DFT results

[PBE] ReAgAl (space group P4/nmm, no. 129): volume = 15.7 Å³ per atom
[r2SCAN] rock-salt lead(II) selenide: volume = 29.5 Å³ per atom [experiment: volume = 28.67 Å³/atom (298 K, diffraction)]
[r2SCAN] CuTe (space group Cmcm): volume = 24.5 Å³ per atom [experiment: CuTe (Pmmn): volume = 21.37 Å³/atom (diffraction)]
[r2SCAN] Cr₅Mn₂Fe (space group P4/mmm, no. 123): volume = 13.0 Å³ per atom
[r2SCAN] hcp magnesium metal, (0001)-plane biaxial strain: -3%: volume = 21.9 Å³ per atom [experiment: unstrained Mg (P63/mmc): volume = 23.24 Å³/atom (diffraction)]
[LDA] Ca₃CdHg₂ (space group P-3m1, no. 164): volume = 24.8 Å³ per atom
[PBE] ZrHfC2 (space group P4/mmm): volume = 12.8 Å³ per atom
[r2SCAN+D4] (SI₂)(POI₃) (space group P1, no. 1): volume = 37.6 Å³ per atom
[PET-OMAD-S (machine-learned potential)] hcp hafnium metal: volume = 21.7 Å³ per atom [experiment: volume = 22.35 Å³/atom (diffraction)]
[r2SCAN] Cd₂SnSSe₂ (space group I4mm, no. 107): volume = 23.6 Å³ per atom
[MACE-MPA-0 (machine-learned potential)] TiMoB₄ (space group Pmmm, no. 47): volume = 8.7 Å³ per atom
[r2SCAN+rVV10] TcN₂Cl₄ (space group I4/m, no. 87): volume = 21.5 Å³ per atom
[r2SCAN] BaAu (space group Fm-3m, no. 225): volume = 36.8 Å³ per atom [experiment: BaAu (Pnma): volume = 32.83 Å³/atom (diffraction)]
[r2SCAN+rVV10] cobalt ditelluride (CoTe₂) (space group P-3m1, no. 164): volume = 22.5 Å³ per atom [experiment: CoTe2 (Pnnm): volume = 21.60 Å³/atom (diffraction)]
[GFN1-xTB (tight binding)] SnSi3 (space group P-4m2): volume = 24.1 Å³ per atom
[PBE+D3(BJ)] germanium carbide (GeC) (space group R-3m, no. 166), (0001)-plane biaxial strain: +2.4%: volume = 13.1 Å³ per atom